LiRbTe (P4/nmm); r²SCAN+rVV10; κ_lat along the a axis at room temperature from the phonon Boltzmann equation in r2SCAN 2.75 W/(m K); b-axis lattice thermal conductivity at room temperature from the Boltzmann transport equation with r2SCAN 2.75 W/(m K); c-axis phonon thermal conductivity κ_ph at room temperature (Boltzmann transport equation, r²SCAN meta-GGA) 1.22 W/(m K); cutoff MFP giving half of the total lattice thermal conductivity at room temperature by the BTE with the r2SCAN meta-GGA 16.2 nm; isotropic average of the lattice thermal conductivity tensor at room temperature without isotopic disorder (phonon Boltzmann equation, r2SCAN meta-GGA) 2.29 W/(m K); four-phonon scattering fraction for heat-carrying modes at room temperature from the Boltzmann transport equation with r2SCAN 22.0 %
CuAu-ordered AlInAs₂ (P4̄m2); r²SCAN+rVV10; κ_lat along the a axis at room temperature from the phonon Boltzmann equation in r2SCAN 27.00 W/(m K); b-axis lattice thermal conductivity at room temperature from the Boltzmann transport equation with r2SCAN 27.00 W/(m K); c-axis phonon thermal conductivity κ_ph at room temperature (Boltzmann transport equation, r²SCAN meta-GGA) 20.08 W/(m K); cutoff MFP giving half of the total lattice thermal conductivity at room temperature by the BTE with the r2SCAN meta-GGA 201.8 nm; isotropic average of the lattice thermal conductivity tensor at room temperature without isotopic disorder (phonon Boltzmann equation, r2SCAN meta-GGA) 24.75 W/(m K); four-phonon scattering fraction for heat-carrying modes at room temperature from the Boltzmann transport equation with r2SCAN 13.8 %
InAl4As5 (Imm2); r²SCAN+rVV10; κ_lat along the a axis at room temperature from the phonon Boltzmann equation in r2SCAN 33.15 W/(m K); b-axis lattice thermal conductivity at room temperature from the Boltzmann transport equation with r2SCAN 18.81 W/(m K); c-axis phonon thermal conductivity κ_ph at room temperature (Boltzmann transport equation, r²SCAN meta-GGA) 24.50 W/(m K); cutoff MFP giving half of the total lattice thermal conductivity at room temperature by the BTE with the r2SCAN meta-GGA 291.5 nm; isotropic average of the lattice thermal conductivity tensor at room temperature without isotopic disorder (phonon Boltzmann equation, r2SCAN meta-GGA) 25.51 W/(m K); four-phonon scattering fraction for heat-carrying modes at room temperature from the Boltzmann transport equation with r2SCAN 11.6 %
GaInCu₂O₄ (P3̄m1); r2SCAN; κ_lat along the a axis at room temperature from the phonon Boltzmann equation in r2SCAN 9.98 W/(m K); b-axis lattice thermal conductivity at room temperature from the Boltzmann transport equation with r2SCAN 9.98 W/(m K); c-axis phonon thermal conductivity κ_ph at room temperature (Boltzmann transport equation, r²SCAN meta-GGA) 21.87 W/(m K); cutoff MFP giving half of the total lattice thermal conductivity at room temperature by the BTE with the r2SCAN meta-GGA 74.9 nm; isotropic average of the lattice thermal conductivity tensor at room temperature without isotopic disorder (phonon Boltzmann equation, r2SCAN meta-GGA) 14.19 W/(m K); four-phonon scattering fraction for heat-carrying modes at room temperature from the Boltzmann transport equation with r2SCAN 9.1 %
AgLa₄Te₃ (P2/c); r²SCAN+rVV10 (remark: without scattering by electrons; metallic, and in good metals electrons carry most of the heat; the lattice part leaves out scattering by electrons, so may be too high); κ_lat along the a axis at room temperature from the phonon Boltzmann equation in r2SCAN 9.30 W/(m K); b-axis lattice thermal conductivity at room temperature from the Boltzmann transport equation with r2SCAN 8.66 W/(m K); c-axis phonon thermal conductivity κ_ph at room temperature (Boltzmann transport equation, r²SCAN meta-GGA) 8.58 W/(m K); isotropic average of the lattice thermal conductivity tensor at room temperature without isotopic disorder (phonon Boltzmann equation, r2SCAN meta-GGA) 9.04 W/(m K); lattice contribution to the thermal conductivity at room temperature, maximized over direction (Boltzmann equation, r2SCAN functional) 9.55 W/(m K)
Rh₃CrO₆ (Pc); r2SCAN (remark: without scattering by spins); κ_lat along the a axis at room temperature from the phonon Boltzmann equation in r2SCAN 41.81 W/(m K); b-axis lattice thermal conductivity at room temperature from the Boltzmann transport equation with r2SCAN 40.88 W/(m K); c-axis phonon thermal conductivity κ_ph at room temperature (Boltzmann transport equation, r²SCAN meta-GGA) 34.97 W/(m K); isotropic average of the lattice thermal conductivity tensor at room temperature without isotopic disorder (phonon Boltzmann equation, r2SCAN meta-GGA) 39.30 W/(m K); lattice contribution to the thermal conductivity at room temperature, maximized over direction (Boltzmann equation, r2SCAN functional) 41.83 W/(m K)
Pt₄SeS₃ (P4̄m2); r²SCAN+rVV10; κ_lat along the a axis at room temperature from the phonon Boltzmann equation in r2SCAN 49.31 W/(m K); b-axis lattice thermal conductivity at room temperature from the Boltzmann transport equation with r2SCAN 49.31 W/(m K); c-axis phonon thermal conductivity κ_ph at room temperature (Boltzmann transport equation, r²SCAN meta-GGA) 35.59 W/(m K); cutoff MFP giving half of the total lattice thermal conductivity at room temperature by the BTE with the r2SCAN meta-GGA 146.7 nm; isotropic average of the lattice thermal conductivity tensor at room temperature without isotopic disorder (phonon Boltzmann equation, r2SCAN meta-GGA) 45.77 W/(m K); four-phonon scattering fraction for heat-carrying modes at room temperature from the Boltzmann transport equation with r2SCAN 7.4 %
SnZnCu₂Te₂Se₂ (C2); r2SCAN (remark: without scattering by electrons); κ_lat along the a axis at room temperature from the phonon Boltzmann equation in r2SCAN 6.35 W/(m K); b-axis lattice thermal conductivity at room temperature from the Boltzmann transport equation with r2SCAN 6.57 W/(m K); c-axis phonon thermal conductivity κ_ph at room temperature (Boltzmann transport equation, r²SCAN meta-GGA) 6.86 W/(m K); isotropic average of the lattice thermal conductivity tensor at room temperature without isotopic disorder (phonon Boltzmann equation, r2SCAN meta-GGA) 6.59 W/(m K); lattice contribution to the thermal conductivity at room temperature, maximized over direction (Boltzmann equation, r2SCAN functional) 6.88 W/(m K)
kyawthuite (BiSbO₄); r2SCAN; κ_lat along the a axis at room temperature from the phonon Boltzmann equation in r2SCAN 8.56 W/(m K); b-axis lattice thermal conductivity at room temperature from the Boltzmann transport equation with r2SCAN 7.07 W/(m K); c-axis phonon thermal conductivity κ_ph at room temperature (Boltzmann transport equation, r²SCAN meta-GGA) 9.57 W/(m K); cutoff MFP giving half of the total lattice thermal conductivity at room temperature by the BTE with the r2SCAN meta-GGA 34.7 nm; isotropic average of the lattice thermal conductivity tensor at room temperature without isotopic disorder (phonon Boltzmann equation, r2SCAN meta-GGA) 8.03 W/(m K); four-phonon scattering fraction for heat-carrying modes at room temperature from the Boltzmann transport equation with r2SCAN 7.8 %
Al₄SiO₈ (C2/m); r²SCAN+rVV10; κ_lat along the a axis at room temperature from the phonon Boltzmann equation in r2SCAN 17.83 W/(m K); b-axis lattice thermal conductivity at room temperature from the Boltzmann transport equation with r2SCAN 42.87 W/(m K); c-axis phonon thermal conductivity κ_ph at room temperature (Boltzmann transport equation, r²SCAN meta-GGA) 23.78 W/(m K); cutoff MFP giving half of the total lattice thermal conductivity at room temperature by the BTE with the r2SCAN meta-GGA 50.4 nm; isotropic average of the lattice thermal conductivity tensor at room temperature without isotopic disorder (phonon Boltzmann equation, r2SCAN meta-GGA) 28.96 W/(m K); four-phonon scattering fraction for heat-carrying modes at room temperature from the Boltzmann transport equation with r2SCAN 3.4 %
AlSr₃Sb₃ (Cmce); r²SCAN+rVV10; κ_lat along the a axis at room temperature from the phonon Boltzmann equation in r2SCAN 1.35 W/(m K); b-axis lattice thermal conductivity at room temperature from the Boltzmann transport equation with r2SCAN 1.50 W/(m K); c-axis phonon thermal conductivity κ_ph at room temperature (Boltzmann transport equation, r²SCAN meta-GGA) 1.75 W/(m K); cutoff MFP giving half of the total lattice thermal conductivity at room temperature by the BTE with the r2SCAN meta-GGA 31.4 nm; isotropic average of the lattice thermal conductivity tensor at room temperature without isotopic disorder (phonon Boltzmann equation, r2SCAN meta-GGA) 1.54 W/(m K); four-phonon scattering fraction for heat-carrying modes at room temperature from the Boltzmann transport equation with r2SCAN 7.0 % [lab value: thermal conductivity = 1.1 W/(m K) (polycrystal, 297 K, less the electrons' part)]